At the r2SCAN+rVV10 level, RbTlPdBr4 (Pmmm) shows a volume per atom of 35 A^3/atom.
According to DFT (r2SCAN), the Ba-Mg-Au compound BaMg₅Au₃ (Cmcm) has a volume per atom of 24 A^3/atom.
At the SevenNet-0 (machine-learned potential) level, the Mn-Fe-Co-Ni compound MnFeCo₂Ni (Fmm2) (remark: doubtful: it relaxed to a cell whose proportions differ from the given one's by over 8%) shows a volume per atom of 11 A^3/atom.
According to MACE-MPA-0 (machine-learned potential), Ba₂Zn₂SiIn (P6̄m2) has a volume per atom of 31 A^3/atom.
According to r2SCAN+rVV10, C2Cl16Si6 (P-1) (at 3 GPa) has a volume per atom of 21 A^3/atom.
At the DFT-PBEsol level, ordered PbSe₀.₅Te₀.₅ (P4/nmm) (+2.4% isotropic strain within the (001) plane) shows a volume per atom of 32 A^3/atom.
At the BEEF-vdW level, the mercury zinc selenide HgZn₂Se₃ (Cc) shows a volume per atom of 26 A^3/atom.
At the r2SCAN+rVV10 level, the barium mercury phosphide Ba₃Hg₂P₄ (C2/m) shows a volume per atom of 27 A^3/atom.
At the hybrid DFT (HSE06) level, the gold tin antimonide Au₂SnSb (P4/mmm) shows a volume per atom of 23 A^3/atom.
At the DFT (r2SCAN) level, K3ZnF5 (I4/mcm) shows a volume per atom of 17 A^3/atom.
At the r2SCAN+rVV10 level, CoGeMoSe₆ (P1) shows a volume per atom of 23 A^3/atom.
According to hybrid DFT (HSE06), the calcium niobium oxide CaNb₂O₄ (Pbcn) has a volume per atom of 12 A^3/atom. In experiments on CaNb2O4 (Pbcm), the volume is 12.55 Å³/atom (diffraction).
According to DFT (r2SCAN), Ni2Pd4As3 (Amm2) has a volume per atom of 14 A^3/atom.
According to hybrid DFT (HSE06), InBSb2 (P-4m2) has a volume per atom of 26 A^3/atom.
At the DFT (r2SCAN) level, the Cr-Co-Ni compound Cr₂Co₃Ni₃ (Pmmm) shows a volume per atom of 11 A^3/atom.
According to DFT (r2SCAN), Zn₆GeO₈ (Fm3̄m) has a volume per atom of 10 A^3/atom.
At the DFT (r2SCAN) level, NbGeAs (P4/nmm) shows a volume per atom of 17 A^3/atom.
At the MACE-MPA-0 (machine-learned potential) level, the strontium hafnium sulfide Sr₂HfS₄ (I4/mmm) shows a volume per atom of 26 A^3/atom.
At the DFT (LDA) level, the ruthenium vanadium germanide Ru₂VGe (Fm3̄m) shows a volume per atom of 13 A^3/atom.
At the r2SCAN+U+rVV10 level, CeVCl6 (C2/m) shows a volume per atom of 26 A^3/atom.
At the r2SCAN+U level, the copper vanadium oxide CuVO₂ (C2/m) shows a volume per atom of 11 A^3/atom.
At the r2SCAN+rVV10 level, the lanthanum hafnium selenide LaHf₄Se₈ (R3̄m) shows a volume per atom of 26 A^3/atom.
According to DFT (r2SCAN), the La-Zn-Ga-In compound La₆ZnGaIn₄ (I4/mmm) has a volume per atom of 30 A^3/atom.
According to DFT (r2SCAN), Zr₆O₂N (Pnnm) has a volume per atom of 16 A^3/atom.
According to DFT (r2SCAN), Ag5PS4Br2 (Amm2) has a volume per atom of 23 A^3/atom.
At the DFT (r2SCAN) level, a randomly substituted solid solution of ZnRh₀.₅Ga₁.₅O₄ (Fd3̄m) shows a volume per atom of 10 A^3/atom.
According to hybrid DFT (HSE06), Ge₃P₄ (P4̄3m) has a volume per atom of 20 A^3/atom.
According to r2SCAN+rVV10, GeIrF₈ (Pca2₁) has a volume per atom of 12 A^3/atom.
At the PET-MAD-S 1.6 (machine-learned potential) level, the strontium nitride SrN₆ (Fddd) shows a volume per atom of 15 A^3/atom.
At the DFT (r2SCAN) level, ordered Ba₀.₅Sr₀.₅O₂ (C2/m) (superlattice with a 1 + 1 repeat) (remark: doubtful: two programs disagree under PBEsol) shows a volume per atom of 15 A^3/atom.
According to r2SCAN+U, the sodium manganese chloride NaMn₂Cl₆ (C2/m) has a volume per atom of 24 A^3/atom.
According to DFT (r2SCAN), CuAlOSe (P4/nmm) has a volume per atom of 14 A^3/atom.